| formula | symmetry | system | theory | remark | result | measured |
|---|---|---|---|---|---|---|
| Ca₂Ag₃Al | P6₃/mmc, no. 194 | - | r²SCAN | - | ε′(633 nm) -13; imaginary part of the dielectric constant at a wavelength of 633 nm 16 | - |
| In₂S₃ | R3m, no. 160 | - | r²SCAN+rVV10 | - | E_f -0.75 eV atom⁻¹ | In2S3 (I41/amd): formation enthalpy -360 kJ/mol (298 K, thermochemical tables) |
| junction between ZnTe and CdTe₀.₄₃₇₅S₀.₅₆₂₅, coherently strained to (001)-oriented ZnTe | - | - | HSE06 + SOC | - | conduction band step from ZnTe to CdTe0.4375S0.5625 -1.134 eV; valence band step from CdTe0.4375S0.5625 to ZnTe 0.438 eV; calculated band gap of ZnTe 1.989 eV; calculated band gap of CdTe0.4375S0.5625 1.293 eV | - |
| Li₂PaF₇ | C2/c, no. 15 | - | r²SCAN + SOC | - | SOC-corrected r2SCAN band gap 4.39 eV | - |
| hexagonal BaTiO3 | P63/mmc | - | a fit to the RPA's screening (on r²SCAN's bands) | - | range-separation parameter 1.42 Å⁻¹ | - |
| Sc₄Hf₂Al₃N₃ | C2/c, no. 15 | - | r²SCAN | - | Fermi-level density of states 0.35 per eV per atom | - |
| YPd₂Si₂ | I4/mmm, no. 139 | - | r²SCAN | - | E_f -0.98 eV atom⁻¹ | - |
| Sr₂Au | Pnnm, no. 58 | +1.2% isotropic strain within the (010) plane | r²SCAN | without LO-TO splitting | top zone-centre optical mode 128 cm-1 | - |
| C₁₆H₁₃Cl₂N₃S | C2/c, no. 15 | - | r²SCAN+rVV10 | - | electron m* at 7° relative to the a–b plane normal 2.1 m_e; electron effective mass along the b axis 4.2 m_e; electron effective mass at 7° from the a axis 21 m_e | - |
| K₃YIr₂O₉ | P6₃/mmc, no. 194 | - | r²SCAN shifted to the HSE06 gap | - | calculated absorption onset energy minus bandgap 0.18 eV; E_onset (direct absorption, α = 10/μm) 2.32 eV; α_dir(589 nm) 0.39 per μm; ideal solar conversion efficiency of a 0.5 micron thick PV cell without phonon-assisted absorption 18.4 % | - |
| La3Ge2Si2 | C2/m | - | r²SCAN | - | bare intraband plasma frequency ħω_p 2.98 eV; minimum unscreened plasma energy over polarizations 2.41 eV; energy of the lowest plasmon mode 13.86 eV; solar energy absorption of an opaque layer 49 %; daylight transmittance of a 10 nm film 27 %; hyperbolic bandwidth 0.00 eV | - |
| MoP₂ | Cmc2₁, no. 36 | electron transport | HSE06 + SOC | - | maximum power factor divided by relaxation time at room temperature 0.79 ×10¹⁰ W/(m K² s); maximum power factor divided by relaxation time at 600 K 2.3 ×10¹⁰ W/(m K² s); maximum power factor divided by relaxation time at 900 K 4.4 ×10¹⁰ W/(m K² s) | - |
| Zn₂SiO₄-II | - | manganese incorporated on the zinc sublattice, 1 of 12 replaced | HSE | - | ΔE_sub -0.78 eV | - |
| Li₂GeSe₃ | Cmc2₁, no. 36 | - | strained cells' stresses (r²SCAN) | - | longitudinal elastic modulus (AMSET input) 49 GPa | - |
| C7H14N4O5S | P1 | - | r²SCAN+rVV10 | - | electron effective mass for density of states calculations 4.2 m_e; electron effective density of states (Nc) at room temperature 2.1e+20 cm^-3; E_CB2 − E_CB1 0.36 eV; effective mass (holes) 14 m_e; hole density-of-states effective mass 12 m_e; NV (300 K) 1e+21 cm^-3 | - |
| CaMgAsBr | P4/nmm | - | optB88-vdW | - | atomic volume 25.2 Å³ per atom | - |
| Fe₈Ir | I4/mmm, no. 139 | - | r²SCAN | - | atomic volume 12.2 Å³ per atom | - |
| wurtzite ZnSe | P63mc | holes | r²SCAN + SOC | - | maximum S²σ/τ at 600 K for abs(S) ≥ 100 μV/K 17 ×10¹⁰ W/(m K² s) | - |
| Y₃Co₂Sn₃ | P1̄, no. 2 | - | r²SCAN | - | N(E) within ~0.4 eV of EF 0.607 states/eV per atom | - |
| Sc3RuC3 | Cmcm | - | r²SCAN | - | electron occupation of the 3d subshell per scandium atom 1.8; electron occupation of the 4d subshell per ruthenium atom 6.9; mean energy of the filled ruthenium 4d states measured from the Fermi level -3.84 eV; electron occupation of the 2p subshell per carbon atom 3.3; mean energy of the filled carbon 2p states measured from the Fermi level -3.08 eV | - |
| Ti₅VN₈ | F4̄3m, no. 216 | - | r²SCAN | - | atomic volume 10.6 Å³ per atom | - |
| TaMo2O8 | Cm | - | r²SCAN+U shifted to the HSE06 gap | - | index of refraction at 589 nm for light polarized 26° from the c-axis 2.30; refractive index at 589 nm in a direction 32° from the a axis 2.45; b-axis refractive index at 589 nm 2.46 | - |
| wurtz-stannite Cu₂MgSiSe₄ | - | - | r²SCAN | - | phononic thermal conductivity κph parallel to the crystallographic a axis at room temperature from the BTE at the r2SCAN level 3.70 W/mK; b-axis κl at room temperature obtained by solving the BTE with the r²SCAN functional 3.07 W/mK; c-axis κ_lat at room temperature from first-principles Boltzmann transport (r²SCAN) 3.71 W/mK; Λ50 at room temperature (phonon BTE, r2SCAN) 129.4 nm; average lattice thermal conductivity κL at room temperature without isotope scattering (Boltzmann transport equation, r2SCAN) 3.54 W/mK; four-phonon contribution to the total scattering rate of heat-carrying phonons at room temperature (BTE, r2SCAN) 13.7 % | - |
| CsGeAt₃ | R3m, no. 160 | - | r²SCAN + SOC | - | valence-band spin splitting 28 meV; α (VB spin splitting) 0.68 eV Å; spin-splitting energy ΔE (CB) 67 meV | - |
| La₂Cu₃Ge | Fmmm, no. 69 | - | r²SCAN | - | reflectance at a wavelength of 450 nm 42 %; reflectance at a wavelength of 550 nm 53 %; reflectance at a wavelength of 633 nm 58 %; reflectance at a wavelength of 650 nm 58 % | - |
| Pb₅Ge₂S₅Se₂ | R3m, no. 160 | - | HSE | - | atomic volume 25.6 Å³ per atom | - |
| BaYCl₅ | C2/c, no. 15 | - | r²SCAN+rVV10 | - | electron effective mass along c 0.80 m_e; electron effective mass along the b axis 4.4 m_e; effective electron mass along a* 5.7 m_e | - |
| Ni₄PtIn | F4̄3m, no. 216 | - | r²SCAN | - | E_f -0.07 eV atom⁻¹ | - |
| La₄GeTe₂Se | P2/m, no. 10 | - | r²SCAN+rVV10 | - | second-order elastic constant C11 105 GPa; second-order elastic constant C12 32.0 GPa; second-order elastic constant C13 48.7 GPa; second-order elastic constant C22 108 GPa; second-order elastic constant C23 49.6 GPa; second-order elastic constant C33 91.6 GPa | - |
| PrRh₂Ge₂ | I4/mmm, no. 139 | - | r²SCAN | - | shear modulus G 71.5 GPa; Young modulus 181 GPa; Poisson ratio 0.27; volumetric mass density 8.94 g/cm³; bulk modulus −V(∂P/∂V) 130 GPa; universal anisotropy factor AU 0.34 | - |
| PrFe4P12 | Im-3 | - | r²SCAN | - | atomic volume 13.9 Å³ per atom | volume 14.03 Å³/atom (diffraction) |
| CuH₁₀As₄O₁₆ | P1̄, no. 2 | - | r²SCAN+U+rVV10 | - | average volume of copper atoms by Bader partitioning 9.5 Å3; average volume of hydrogen atoms by Bader partitioning 1.5 Å3; average volume of arsenic atoms by Bader partitioning 7.6 Å3; average volume of oxygen atoms by Bader partitioning 15.8 Å3 | - |